{"formula": "In2AlSb3", "sg": "I-4m2", "xc": "r2SCAN+rVV10", "κ_lat along the a axis at 300 K from the phonon Boltzmann equation in r2SCAN [W/(m·K)]": 13.58, "component of the lattice thermal conductivity tensor along b at 300 K (DFT-r2SCAN, BTE) [W/(m·K)]": 13.58, "lattice thermal conductivity κ_L in the c direction at 300 K from the phonon BTE with the r2SCAN functional [W/(m·K)]": 7.91, "phonon mean free path at 50% cumulative lattice thermal conductivity at 300 K (BTE, r2SCAN) [nm]": 239.9, "lattice contribution to the thermal conductivity at 300 K (directional average, single isotope per element, r2SCAN + BTE) [W/(m·K)]": 11.76, "four-phonon scattering fraction for heat-carrying modes at 300 K from the Boltzmann transport equation with r2SCAN [%]": 20.0}
{"formula": "In2GeTe", "sg": "I-42d", "xc": "r2SCAN+rVV10", "κ_lat along the a axis at 300 K from the phonon Boltzmann equation in r2SCAN [W/(m·K)]": 5.61, "component of the lattice thermal conductivity tensor along b at 300 K (DFT-r2SCAN, BTE) [W/(m·K)]": 5.61, "lattice thermal conductivity κ_L in the c direction at 300 K from the phonon BTE with the r2SCAN functional [W/(m·K)]": 4.88, "phonon mean free path at 50% cumulative lattice thermal conductivity at 300 K (BTE, r2SCAN) [nm]": 93.5, "lattice contribution to the thermal conductivity at 300 K (directional average, single isotope per element, r2SCAN + BTE) [W/(m·K)]": 5.43, "four-phonon scattering fraction for heat-carrying modes at 300 K from the Boltzmann transport equation with r2SCAN [%]": 22.9}
{"formula": "tetradymite Bi2STe2", "xc": "r2SCAN+rVV10", "κ_lat along the a axis at 300 K from the phonon Boltzmann equation in r2SCAN [W/(m·K)]": 2.71, "component of the lattice thermal conductivity tensor along b at 300 K (DFT-r2SCAN, BTE) [W/(m·K)]": 2.71, "lattice thermal conductivity κ_L in the c direction at 300 K from the phonon BTE with the r2SCAN functional [W/(m·K)]": 0.79, "phonon mean free path at 50% cumulative lattice thermal conductivity at 300 K (BTE, r2SCAN) [nm]": 33.0, "lattice contribution to the thermal conductivity at 300 K (directional average, single isotope per element, r2SCAN + BTE) [W/(m·K)]": 2.08, "four-phonon scattering fraction for heat-carrying modes at 300 K from the Boltzmann transport equation with r2SCAN [%]": 11.0}
{"formula": "half-Heusler LuNiSb", "sg": "F-43m, no. 216", "xc": "r2SCAN", "κ_lat along the a axis at 300 K from the phonon Boltzmann equation in r2SCAN [W/(m·K)]": 11.22, "component of the lattice thermal conductivity tensor along b at 300 K (DFT-r2SCAN, BTE) [W/(m·K)]": 11.22, "lattice thermal conductivity κ_L in the c direction at 300 K from the phonon BTE with the r2SCAN functional [W/(m·K)]": 11.22, "phonon mean free path at 50% cumulative lattice thermal conductivity at 300 K (BTE, r2SCAN) [nm]": 51.9, "lattice contribution to the thermal conductivity at 300 K (directional average, single isotope per element, r2SCAN + BTE) [W/(m·K)]": 11.45, "four-phonon scattering fraction for heat-carrying modes at 300 K from the Boltzmann transport equation with r2SCAN [%]": 5.7, "measured": "thermal conductivity = 5.9 W/(m K) (polycrystal, 300 K, less the electrons' part, laser flash)"}
{"formula": "ordered Mg0.5Cd0.5SnP2", "sg": "I-4, no. 82", "xc": "r2SCAN", "κ_lat along the a axis at 300 K from the phonon Boltzmann equation in r2SCAN [W/(m·K)]": 15.22, "component of the lattice thermal conductivity tensor along b at 300 K (DFT-r2SCAN, BTE) [W/(m·K)]": 15.22, "lattice thermal conductivity κ_L in the c direction at 300 K from the phonon BTE with the r2SCAN functional [W/(m·K)]": 15.57, "phonon mean free path at 50% cumulative lattice thermal conductivity at 300 K (BTE, r2SCAN) [nm]": 348.9, "lattice contribution to the thermal conductivity at 300 K (directional average, single isotope per element, r2SCAN + BTE) [W/(m·K)]": 16.17, "four-phonon scattering fraction for heat-carrying modes at 300 K from the Boltzmann transport equation with r2SCAN [%]": 13.3}
{"formula": "ordered Mg0.5Zn0.5S", "sg": "P-4m2, no. 115", "xc": "r2SCAN", "κ_lat along the a axis at 300 K from the phonon Boltzmann equation in r2SCAN [W/(m·K)]": 18.96, "component of the lattice thermal conductivity tensor along b at 300 K (DFT-r2SCAN, BTE) [W/(m·K)]": 18.96, "lattice thermal conductivity κ_L in the c direction at 300 K from the phonon BTE with the r2SCAN functional [W/(m·K)]": 15.10, "phonon mean free path at 50% cumulative lattice thermal conductivity at 300 K (BTE, r2SCAN) [nm]": 99.4, "lattice contribution to the thermal conductivity at 300 K (directional average, single isotope per element, r2SCAN + BTE) [W/(m·K)]": 18.61, "four-phonon contribution to the total scattering rate of heat-carrying phonons at 300 K (r2SCAN) [%]": 9.3}
{"formula": "HfOSe", "sg": "P2_13, no. 198", "xc": "r2SCAN", "κ_lat along the a axis at 300 K from the phonon Boltzmann equation in r2SCAN [W/(m·K)]": 7.93, "component of the lattice thermal conductivity tensor along b at 300 K (DFT-r2SCAN, BTE) [W/(m·K)]": 7.93, "lattice thermal conductivity κ_L in the c direction at 300 K from the phonon BTE with the r2SCAN functional [W/(m·K)]": 7.93, "phonon mean free path at 50% cumulative lattice thermal conductivity at 300 K (BTE, r2SCAN) [nm]": 57.9, "lattice contribution to the thermal conductivity at 300 K (directional average, single isotope per element, r2SCAN + BTE) [W/(m·K)]": 8.11, "four-phonon scattering fraction for heat-carrying modes at 300 K from the Boltzmann transport equation with r2SCAN [%]": 2.9}
{"formula": "B4CrPr", "sg": "Pbam, no. 55", "xc": "r2SCAN", "remark": "without scattering by electrons or spins; metallic, and in good metals electrons carry most of the heat; the lattice part leaves out scattering by electrons, so may be too high", "κ_lat along the a axis at 300 K from the phonon Boltzmann equation in r2SCAN [W/(m·K)]": 28.70, "component of the lattice thermal conductivity tensor along b at 300 K (DFT-r2SCAN, BTE) [W/(m·K)]": 25.79, "lattice thermal conductivity κ_L in the c direction at 300 K from the phonon BTE with the r2SCAN functional [W/(m·K)]": 44.64, "lattice contribution to the thermal conductivity at 300 K (directional average, single isotope per element, r2SCAN + BTE) [W/(m·K)]": 33.91, "r2SCAN Boltzmann-transport lattice thermal conductivity κ_l along the best-conducting direction at 300 K [W/(m·K)]": 44.64}